{"formula": "MgSc2HfN4", "sg": "P2/m", "case": "+2% uniaxial strain along [100]", "xc": "PBEsol", "lowest Γ-point phonon frequency excluding acoustic modes (imaginary reported as negative) [cm-1]": 119.0}
{"formula": "Sr6Co3FeO12", "sg": "C2", "xc": "r²SCAN+U", "convex hull distance ΔE_hull [meV per atom]": 52, "ρ_calc [g/cm^3]": 5.50}
{"formula": "CaAuSb", "case": "(10-10) film, about 8 Å thick, with In for the outermost Au", "xc": "N12-SX", "calculated band gap E_g [eV]": 0.00}
{"formula": "rock-salt barium telluride", "expt.": "volume 42.62 Å³/atom (diffraction)", "xc": "r2SCAN", "average volume per atom [Å³/atom]": 44.0}
{"formula": "glassy Ta0.62Mg0.38Ox", "xc": "r²SCAN+rVV10", "remark": "a learned potential made the glass", "volumetric mass density [g/cm^3]": 6.751, "Young's modulus of elasticity [GPa]": 107.068, "average cation coordination number": 5.510, "average nearest-neighbor bond length [Å]": 1.995, "energy of formation [eV atom⁻¹]": -3.040}
{"formula": "C2H4F2O6Pb2S2", "sg": "C2/c", "xc": "r²SCAN shifted to the HSE06 gap with spin–orbit coupling", "lowest photon energy with direct absorption coefficient α_dir ≥ 1 μm⁻¹ [eV]": 5.28, "calculated energy difference ΔE (absorption onset minus band gap) [eV]": 0.04, "lowest photon energy with direct absorption coefficient α_dir ≥ 10 μm⁻¹ [eV]": 5.33, "optical absorption coefficient for vertical transitions at a wavelength of 589 nm [per μm]": 0.00, "ideal PCE at 0.5 μm absorber thickness (direct transitions only) [%]": 0.0}
{"formula": "KAuBr2Cl2", "sg": "C2/c", "xc": "r²SCAN+rVV10", "average volume per atom [Å³/atom]": 28.4}
{"formula": "ZrI3 (zirconium triiodide)", "sg": "P63/mcm, No. 193", "xc": "PBEsol with spin–orbit coupling", "electrical resistivity along the a axis at room temperature [uOhm cm]": 410, "electrical resistivity along the c axis at room temperature [uOhm cm]": 110}
{"formula": "NaCr2ThO8", "sg": "I-4m2, No. 119", "xc": "r²SCAN+U", "Cr 3d PDOS per atom integrated over occupied states": 3.9, "chromium 3d band centre (filled states only, valence band top at zero) [eV]": -5.53, "Th 6d PDOS per atom integrated over occupied states": 1.3, "thorium 6d band centre (filled states only, valence band top at zero) [eV]": -5.00, "Th 5f PDOS per atom integrated over occupied states": 0.6, "thorium 5f band centre (filled states only, valence band top at zero) [eV]": -3.90}
{"formula": "Sr2Fe2O5", "sg": "Fmmm, No. 69", "expt.": "Sr2Fe2O5 (Ima2): band gap 2.0 eV (film, optical transmission edge)", "xc": "HSE06", "calculated smallest direct band-gap energy E_g,dir [eV]": 3.31}
{"formula": "Cr2P5O15", "sg": "P2/c", "xc": "r²SCAN+U", "electron effective mass at 27° from [101] [m_e]": 6.0, "electron m* (∥ b) [m_e]": 7.6}
{"formula": "1T-silicon ditelluride", "sg": "P-3m1, No. 164", "xc": "optB88-vdW", "near-Fermi-level density of states (DOS, window half-width ≈ 0.2 eV) [states/eV per atom]": 0.482, "⟨v_F⟩ [10⁵ m/s]": 4.680}